DFT results

We ran PET-OMat-S (machine-learned potential) on tetragonal RuFe3Ga4 (space group P4/mmm) and found that its single-crystal elastic constant C44 is 61.74 GPa, its Voigt-Reuss-Hill Poisson ratio ν_VRH is 0.335, its polycrystalline longitudinal elastic wave velocity vl is 4.560 km/s, its transverse wave speed cT in a polycrystalline solid is 2.273 km/s and its ΘD (elastic) is 323.7 K.

When Ag2CuRhO4 (space group P2/m) is calculated with r²SCAN+U, the ρλ along the worst axis is 49.0 ×10⁻¹⁶ Ω m² and the transport spin polarisation is 99 %.

We ran SevenNet-0 (machine-learned potential) on hexagonal silver bifluoride (space group P63/mmc) and found that its bulk modulus K is 36 GPa.

We ran DFT (r2SCAN) on tetragonal Sr2Cu3AuSb4 (space group P-4m2) and found that its real permittivity ε′ at 633 nm is 9.9 and its imaginary part of the dielectric constant at a wavelength of 633 nm is 9.8.

When the 99Ru Mössbauer spectrum of hexagonal Mg2RuAl3 (space group P63/mmc) is calculated with DFT (r2SCAN), the Ru Mössbauer isomer shift with respect to ruthenium metal is -0.30 mm/s, the ruthenium nuclear quadrupole coupling e²Qq is -0.11 mm/s, the Vzz at the Ru nucleus is -1.42 ×10²¹ V/m² and the EFG asymmetry parameter η at the Ru site is 0.00.

We ran DFT (r2SCAN) on a (001)-oriented monoclinic Ti3Se4 surface (space group C2/m) (top layer half a plane of Se, then half a plane of Ti, half a plane of Se and Ti) and found that its electron work function is 4.46 eV.

We ran hybrid DFT (HSE06) on an O self-interstitial in monoclinic PbTi2O6 (space group C2/m) and found that its charge-state transition level (+4/+3) referenced to the VBM is 0.07 eV, its charge-state transition level (+4/+3) under the CBM is 2.16 eV, its charge-state transition level (+3/+2) referenced to the VBM is 1.20 eV, its charge-state transition level (+3/+2) under the CBM is 1.03 eV, its charge-state transition level (+2/+1) referenced to the VBM is 1.46 eV and its charge-state transition level (+2/+1) under the CBM is 0.76 eV.

When trigonal LaHgTc2O8 (space group P-3m1) is calculated with r²SCAN+rVV10, the calculated fundamental gap including spin–orbit effects is 0.00 eV.

When a (001)-oriented tetragonal Hf2TiO6 surface (space group P42/mnm) (9.4 Å thin film) is calculated with HISS, the surface EA is 1.48 eV.

When a (110)-oriented monoclinic NdCuTe2 surface (space group P21/c) is calculated with r²SCAN+rVV10, the surface energy σ is 0.59 J m-2.

We ran DFT (r2SCAN) on monoclinic Ba2Rh2Ge (space group C2/c) and found that its 5d-projected local density of states at the Fermi level per eV per barium atom is 0.43, its 4d-projected local density of states at the Fermi level per eV per rhodium atom is 0.61, its 4s-projected local density of states at the Fermi level per eV per germanium atom is 0.058 and its 4p-projected local density of states at the Fermi level per eV per germanium atom is 0.79.

When CsRaNbS4 (space group P21/m) is calculated with r²SCAN+rVV10, the atomic volume is 32.4 Å³ per atom.

We ran DFT (r2SCAN) on tetragonal CeCoSiN (space group P4/nmm) and found that its formation energy is -1.16 eV per atom.

We ran r²SCAN+rVV10 on wurtzite indium arsenide and found that its minimum In–As interatomic distance is 2.63 Å.

When C14 LuMg2 is calculated with DFT (r2SCAN), the wavelength of the dip in reflectivity is 560 nm and the R_min at the reflectivity dip is 47 %.

We ran optPBE-vdW on RhGa (space group P213) (-2% biaxial strain in the (001) plane) and found that its atomic volume is 14.3 Å³ per atom. In the lab, unstrained RhGa (Pm-3m) shows a volume of 13.55 Å³/atom (diffraction).